Simulation summary

DFT (r2SCAN) run on sillimanite-type lithium zinc fluorosulphate, (100) slab, top layer O, then ZnSO2, from the bulk band edges finished: surface electron affinity χ = 3.2 eV
DFT (r2SCAN) run on Li2Sr2PuN4 (lithium strontium plutonium nitride) in C2/m, #12 finished: energy above the convex hull = 52 meV/atom, atomization energy per atom = 4.11 eV atom⁻¹, crystal density = 6.79 g/cm3, formation enthalpy with spin-orbit coupling = -0.919 eV atom⁻¹
MACE-MPA-0 (machine-learned potential) run on In2Te (indium telluride) in R-3m, #166, at 4 GPa finished: lowest optical-branch frequency at the BZ center (negative for an imaginary mode) = 54.15 cm^-1
DFT (r2SCAN) run on ordered PbZr0.75Ti0.25O3 in Cm, #8, (11-1) slab finished: surface energy per unit area = 1.0 J/m2
hybrid DFT (HSE06) run on cubic CdO2 in Pa-3 finished: lowest optical-branch frequency at the BZ center (negative for an imaginary mode) = 87.73 cm^-1
DFT (r2SCAN) run on AuHf3N2 (gold hafnium nitride) in P63/mmc, #194 finished: formation energy = -1.4 eV atom⁻¹
DFT (PBEsol) run on MgPb3S2SeTe in I4mm, #107, +1.6% uniaxial strain along [110] finished: optical transition energy (median) = 2.685 eV, ΔE vs. the undeformed cell = 1.203 meV/atom, uniaxial stress (+ tensile, − compressive) = 0.897 GPa
DFT (r2SCAN) run on AgAu2Zn6 in C2/m finished: shortest Zn–Zn bond length = 2.63 angstrom, shortest Au–Zn bond length = 2.64 angstrom, shortest Ag–Zn bond length = 2.65 angstrom
DFT (r2SCAN) run on Na2SO4 in Pnma finished: cell volume per atom = 12 Å³/atom; vs expt.: Na2SO4 (Cmcm): volume 12.57 Å³/atom (diffraction)
DFT (PBEsol) run on Ru-Ni-Ir compound RuNiIr in I4mm, #107 finished: formation energy = 0.1 eV atom⁻¹
r2SCAN with spin–orbit coupling run on CaSnF6 (calcium tin fluoride) in Fm-3m, #225 finished: SOC-induced split-off energy of the valence band = 0.032 eV, spin-splitting energy ΔE (VB) = 0.00 meV, coefficient α of the SOC-induced valence-band spin splitting = 0.00 eV Å, spin splitting of the conduction band = 0.00 meV, CB spin-splitting coefficient α = 0.00 eV Å
DFT (r2SCAN) run on AgMgGaTe3 in C2221 finished: formation energy = -0.6 eV atom⁻¹
r2SCAN+U run on SrMoF5 (strontium molybdenum fluoride) in C2/c, #15 finished: mean atomic spin moment of molybdenum including its induced spin density = 3 μ_B
DFT (r2SCAN) run on Ba-Ca-Pd compound BaCa3Pd in Pm-3m, #221 finished: magnetization = 0.031 T, spin polarization of the density of states at the Fermi level = -47 %
hybrid DFT (HSE06) run on Cu2SnTe3 (copper tin telluride) in Imm2, #44, +1.5% biaxial strain in the (010) plane, other dimensions held finished: ΔE vs. the undeformed cell = 4.478 meV/atom, average of the two in-plane principal stresses (tension taken as positive) = 1.590 GPa
PBE0 run on α-aluminum(III) oxide, Zr incorporated on the Al sublattice next to C incorporated on the O sublattice (Zr_Al–C_O) finished: Eb for C_O²⁺ + Zr_Al¹⁺ -> (C_O–Zr_Al)³⁺ (> 0 is attractive) = -0.31 eV, Eb for C_O¹⁺ + Zr_Al¹⁺ -> (C_O–Zr_Al)²⁺ (> 0 is attractive) = 0.09 eV, Eb for C_O⁰ + Zr_Al¹⁺ -> (C_O–Zr_Al)¹⁺ (> 0 is attractive) = 0.41 eV, Eb for C_O¹⁻ + Zr_Al¹⁺ -> (C_O–Zr_Al)⁰ (> 0 is attractive) = 1.22 eV, Eb for C_O²⁻ + Zr_Al¹⁺ -> (C_O–Zr_Al)¹⁻ (> 0 is attractive) = 2.07 eV
hybrid DFT (HSE06) run on Ti3OCl7 in Cm, #8 finished: largest absolute integrated magnetization in any Ti atomic sphere = 0.72 μ_B
DFT (PBEsol) run on ordered Mg0.25Zn0.75S0.75Te0.25 in P3m1, #156 finished: lowest optical-branch frequency at the BZ center (negative for an imaginary mode) = 37.32 cm^-1
DFT (r2SCAN) run on LaYRh4 in F-43m finished: G = 52.7 GPa, tensile modulus = 142 GPa, negative ratio of transverse to axial strain = 0.35, crystal density = 9.74 g/cm3, bulk modulus under hydrostatic loading = 154 GPa, elastic anisotropy (universal index) = 0.46
DFT (r2SCAN) run on Ni9GaSb2 in P4/mmm finished: reflectivity at 450 nm = 51 %, reflectivity at 550 nm = 63 %, reflectivity at 633 nm = 69 %, reflectivity at 650 nm = 69 %
r2SCAN+rVV10 run on CdGa2Cl8 (cadmium gallium chloride) in C2/m, #12 finished: maximum phonon frequency = 435 cm^-1, maximum longitudinal phonon frequency at the Gamma point = 435 cm^-1, average phonon frequency = 172 cm^-1, Debye temperature θD from the average phonon frequency = 330 K, widest phononic band gap = 85 cm^-1, vibrational zero-point energy = 32.0 meV/atom
BEEF-vdW run on Ti-W-Au compound Ti2WAu in Ama2, #40 finished: cell volume per atom = 17 Å³/atom
DFT (r2SCAN) run on GaIrS in Pmn21 (remark: signs depend on the cell's orientation) finished: electronic contribution to the Pockels coefficient r33 = 3.41 pm/V, electronic contribution to the Pockels coefficient r51 = 0.65 pm/V, electronic contribution to the Pockels coefficient r13 = 0.79 pm/V, electronic contribution to the Pockels coefficient r23 = -0.74 pm/V, electronic contribution to the Pockels coefficient r42 = -0.64 pm/V
r2SCAN with spin–orbit coupling run on C18H17N3 in P-1, #2 finished: spin-splitting energy ΔE (VB) = 0.00 meV, coefficient α of the SOC-induced valence-band spin splitting = 0.00 eV Å, spin splitting of the conduction band = 0.00 meV, CB spin-splitting coefficient α = 0.00 eV Å
r2SCAN+rVV10 with HSE06 band edges run on K2AgAs3Se6 in P21/c, #14, Sr incorporated on the Ag sublattice (Sr_Ag) (remark: further charges may be stable) finished: zero-phonon energy for hole capture at a centre of charge -1 = 1.36 eV, relaxation energy for hole capture in charge state -1 = 0.33 eV, average phonon energy for hole capture in charge state -1 = 15 meV, Huang–Rhys factor (lower bound) for hole capture in the -1 charge state = 21.9, classical hole capture barrier (q = -1) = 0.83 eV, peak emission energy Eem for hole capture at charge -1 (if radiative) = 1.04 eV
r2SCAN shifted to the HSE06 gap run on Ba4Cu3SnO9 in Pm-3n finished: absorption coefficient at 589 nm from direct transitions = 0.00 per μm, ideal solar cell efficiency for a 0.5 μm thick absorber with direct absorption only = 6.2 %
r2SCAN+rVV10 run on InSbTe3 in R3m, #160 finished: G = 11 GPa, tensile modulus = 29 GPa
DFT (r2SCAN) run on Mn3FeCo4 in P4/mmm finished: cell volume per atom = 11 Å³/atom
r2SCAN+U run on AgMgCo2F8 (silver magnesium cobalt fluoride) in Amm2, #38 finished: electron density-of-states effective mass = 9.9 m₀, electron effective density of states (Nc) at 300 K = 7.8e+20 cm^-3, E(next same-spin CB) − E(lowest CB) = 3.03 eV, hole effective mass = 3.4 m₀, hole density-of-states effective mass = 6.4 m₀, effective DOS Nv (T = 300 K) = 4e+20 cm^-3
MS0 run on Ir3NiAu in P2/m, 1 + 1 superlattice finished: density of states N(E) averaged over approximately EF ± 0.4 eV = 0.883 states/eV per atom, spin polarization ratio near the Fermi energy = -4.70 %, maximum local spin moment = 1.128 μ_B
r2SCAN with spin–orbit coupling run on SrZnAs2O7 in P21/c, #14, hole transport (remark: The holes are so heavy that they may hop rather than move in bands, which the calculation assumes) finished: Seebeck coefficient at 600 K and a carrier concentration of 1e+18 cm⁻³ = 807 μV/K, Seebeck coefficient at 600 K and a carrier concentration of 1e+19 cm⁻³ = 608 μV/K, Seebeck coefficient at 600 K and a carrier concentration of 1e+20 cm⁻³ = 410 μV/K, Seebeck coefficient at 600 K and a carrier concentration of 1e+21 cm⁻³ = 211 μV/K
DFT (PBEsol) run on Ti-Ta-Mo compound Ti2TaMo3 in Cmmm, #65, -1% uniaxial strain along [100] finished: lowest optical-branch frequency at the BZ center (negative for an imaginary mode) = 120.4 cm^-1